Computed values

crystal; symmetry; case; experimental value; functional; remark; atomic volume [Å^3/atom]
Tb3Cu2Ge4; No. 12; -; -; r2SCAN; -; 19.7
Sr2VO4F; No. 12; -; -; r2SCAN; -; 15.2
CsV2S3; Cmcm; -; -; r2SCAN+rVV10; -; 25.8
CaMg3Ge2; No. 12; -; -; r2SCAN; -; 22.4
Hf6CoSe2; No. 189; -; -; HSE06; -; 18.6
Ta3W2Fe; No. 123; -; -; r2SCAN; -; 16.1
ScFeGe; I4/mmm; spins alternating (001) planes; -; r2SCAN; doubtful: it relaxed to a cell whose proportions differ from the given one's by over 8%; 16.6
Mn5Ge3; No. 15; -; -; r2SCAN; -; 15.0
Mg2PdZn6; No. 12; -; -; r2SCAN; -; 16.1
half-Heusler NbIrGe; -; -3% axial strain in the [111] direction; unstrained NbIrGe (Pnma): volume = 15.52 Å³/atom (diffraction); PBEsol; -; 17.4
Cd6Si2N; No. 225; -; -; r2SCAN; -; 19.3
Ba2Pd6InBi; No. 12; -; -; r2SCAN; -; 24.5
F; I4/m; at 8 GPa; -; r2SCAN+D3(BJ); -; 10.7
Sc3CoPt2; No. 123; +0.75% (001) biaxial strain; -; PBEsol; -; 16.6
Au3Sn2Te2; No. 12; -; -; r2SCAN+rVV10; -; 25.2
HgGeSe; No. 59; -; -; PBEsol; -; 24.5
Y4Al2O; I4/mmm; -; -; PBEsol; -; 23.3
Cu4ZnCdGe2S2Se6; Cm; at 3 GPa; -; r2SCAN; -; 20.7
CdGeP2 chalcopyrite; -; -; volume = 22.15 Å³/atom (diffraction); SCAN+rVV10; -; 22.2
NaMg2AlS4; No. 121; -; -; r2SCAN+D4; -; 22.4
Ta5B3; No. 63; -; -; r2SCAN; -; 13.0
CdSnSe; No. 160; -; -; r2SCAN; -; 33.9
scheelite-type YVO4; I41/a; -; YVO4 (I41/amd): volume = 13.28 Å³/atom (diffraction); r2SCAN; -; 11.8
Lu2HgTe4; Fd-3m; -; -; r2SCAN0; -; 34.2
TiN; No. 221; -; TiN (Fm-3m): volume = 9.49 Å³/atom (diffraction); MACE-MPA-0 (machine-learned potential); -; 11.7
SeO2; No. 64; -; SeO2 (P42/mbc): volume = 14.75 Å³/atom (286 K, diffraction); r2SCAN+rVV10; -; 17.5
La4AsP2O; No. 63; -; -; r2SCAN+rVV10; -; 26.5
EuMg3SiN4; No. 88; -; volume = 12.47 Å³/atom (293 K, diffraction); r2SCAN; -; 12.4
CsAgF5; No. 71; -; -; r2SCAN; -; 17.9
As2Se3; No. 164; 2 GPa; As2Se3 (P21/c) at ambient pressure: volume = 25.93 Å³/atom (diffraction); HSE06+D3; -; 22.0
RbK2Pt8; No. 194; -; -; r2SCAN; -; 20.3
ZrNi15Sb4; No. 123; -; -; r2SCAN; -; 12.6